DFT results

Within DFT (PBEsol), Mo3Ru2Nb4 in #164 is found to have a bulk modulus of 249 GPa.
Within PBE0, N incorporated on the O sublattice complexed with Y incorporated on the Zr sublattice in monoclinic ZrO2 in #14 is found to have a binding energy (positive if they attract) (N_O(+5) + Y_Zr(-1) → N_O–Y_Zr(+4)) of 1.10 eV, a binding energy (positive if they attract) (N_O(+4) + Y_Zr(-1) → N_O–Y_Zr(+3)) of 1.01 eV, a binding energy (positive if they attract) (N_O(+2) + Y_Zr(-1) → N_O–Y_Zr(+1)) of 0.58 eV and a binding energy (positive if they attract) (N_O(-1) + Y_Zr(-1) → N_O–Y_Zr(-2)) of -0.34 eV.
InGdBa2Te5 in #36 was studied in HSE06 hybrid DFT, where its formation energy equals -1.52 eV per atom.
Within r²SCAN+rVV10, NpPbK2Cl8 in #10 is found to have a net magnetic moment of 0.25 μB per atom.
Zr substituting for Cu in delafossite CuGaO2 in R-3m (7.69% Zr) was studied in M06, where its computed widest gap near the Fermi level equals 1.490 eV, its computed gap between filled and empty levels equals 1.309 eV and its net spin moment of the cell equals 3 μB. Measurements on undoped CuGaO2 (R-3m) find a band gap of 2.55 eV (powder, optical absorption).
Within r2SCAN meta-GGA, TlSbF4 in #14 is found to have an electrons per atom (filled shells, Tl 6s) of 1.9, a band centre from the valence band top (filled shells, Tl 6s) of -2.39 eV, an electrons per atom (filled shells, Tl 6p) of 0.4, a band centre from the valence band top (filled shells, Tl 6p) of -3.40 eV, an electrons per atom (filled shells, Sb 5s) of 1.6 and a band centre from the valence band top (filled shells, Sb 5s) of -5.30 eV.
FeTa2B2 in #65 was studied in r2SCAN meta-GGA, where its field gradient Vzz (Ta) equals -5.99 ×10²¹ V/m², its field gradient's asymmetry (Ta) equals 0.57, its quadrupole coupling size (Ta) equals 459 MHz, its highest NQR line (Ta) equals 94.9 MHz, its field gradient Vzz (Fe) equals -1.00 ×10²¹ V/m² and its field gradient's asymmetry (Fe) equals 0.73.
AlScZnS4 in #74 was studied in r2SCAN meta-GGA, where its rms displacement at 298 K (Al, a) equals 0.097 Å, its rms displacement at 298 K (Al, b) equals 0.088 Å, its rms displacement at 298 K (Al, c) equals 0.092 Å, its rms displacement at 298 K (S, a) equals 0.086 Å, its rms displacement at 298 K (S, b) equals 0.081 Å and its rms displacement at 298 K (S, c) equals 0.084 Å.
Within r²SCAN+D3(BJ), Hf2Lu2O5Se2 in #139 is found to have a lowest optical phonon at the zone centre (negative if imaginary) of 47.00 cm⁻¹, a mean electronic relative permittivity of 5.305, a long-wavelength refractive index (mean over directions) of 2.303 and a birefringence (extraordinary less ordinary index) of -0.104.
Cs3H2F in #71 (biaxial ε∥ = +0.75%, (001) plane) was studied in DFT (PBEsol), where its lowest optical phonon at the zone centre (negative if imaginary) equals 38.22 cm⁻¹, its mean electronic relative permittivity equals 2.971 and its long-wavelength refractive index (mean over directions) equals 1.724.
MnLaPoO6 in #15 was studied in r²SCAN+U shifted to the HSE06 gap, where its computed onset above band gap equals 0.27 eV, its onset of direct absorption at 10 per μm equals 3.89 eV, its direct absorption at 589 nm equals 0.0074 per μm and its efficiency of an ideal solar cell 0.5 μm thick by direct absorption equals 11.0 %.
Y7ScO12 in C2/c was studied in r2SCAN meta-GGA, where its electron density of states mass equals 0.64 m_e, its effective density of conduction states at 300 K equals 1.3e+19 per cm³, its distance to the next conduction band equals 0.49 eV, its hole mass equals 5.0 m_e, its hole density of states mass equals 12 m_e and its effective density of valence states at 300 K equals 1.1e+21 per cm³.
MgAl2O4 spinel in Fd-3m (-2.4% biaxial strain in the (111) plane, other dimensions held) was studied in PET-MAD-S 1.6+D3(BJ) (machine-learned potential), where its energy relative to the unstrained cell equals 17.56 meV/atom and its mean in-plane stress, positive in tension equals -13.17 GPa.
Within r2SCAN meta-GGA, NiBaGe in #12 is found to have a nearest neighbours (Ni–Ge) of 2.31 Å and a nearest neighbours (Ba–Ni) of 3.11 Å.
a-In2O3-ZnO-SnO2 (31.9 mol% ZnO and 29.2 mol% SnO2, balance In2O3) was studied in r²SCAN with HSE06's shift (remark: a learned potential made the glass), where its refractive index at 633 nm equals 2.141.
the ErBi–ZnO(0001) interface was studied in r²SCAN with HSE06 band edges (remark: this method failed its lab check; 4f levels left out), where its electron barrier equals -0.40 eV and its hole barrier equals 2.90 eV.